[the Bethe-Salpeter equation (on r2SCAN's bands)] TaTi5Hf5CoCa4O28 [P1]: Eb^BSE (lowest singlet exciton) = 1.992 eV, splitting between the lowest singlet and the first non-dark singlet = 1778 meV, singlet–triplet energy gap ΔEST = 661.4 meV
[the Bethe-Salpeter equation (on r2SCAN's bands)] alpha-quartz germanium dioxide [P3121], gap: HSE06: Eb^BSE (lowest singlet exciton) = 0.706 eV, energy of the first bright exciton relative to the lowest singlet exciton = 0.000 meV, splitting between the lowest singlet and the first non-dark singlet = 0.000 meV, total oscillator strength of the lowest bright exciton = 0.23 per nm³, polarization-maximized oscillator strength of the lowest bright excitonic transition = 0.4 per nm³, singlet–triplet energy gap ΔEST = 269.1 meV
[the Bethe-Salpeter equation (on r2SCAN's bands)] Ta3Sc2CoBa6O18 [R-3m]: Eb^BSE (lowest singlet exciton) = 2.393 eV, splitting between the lowest singlet and the first non-dark singlet = 1961 meV, singlet–triplet energy gap ΔEST = 667.6 meV
[the Bethe-Salpeter equation (on r2SCAN's bands)] corundum (alumina): Eb^BSE (lowest singlet exciton) = 0.513 eV, singlet–triplet energy gap ΔEST = 101.2 meV, polarization-maximized oscillator strength of the lowest bright excitonic transition = 7.3 per nm³, total oscillator strength of the lowest bright exciton = 2.45 per nm³, splitting between the lowest singlet and the first non-dark singlet = 0.000 meV, energy of the first bright exciton relative to the lowest singlet exciton = 0.000 meV [expt.: exciton binding 0.13 eV (from a model of the critical points, by vacuum ultraviolet spectroscopy)]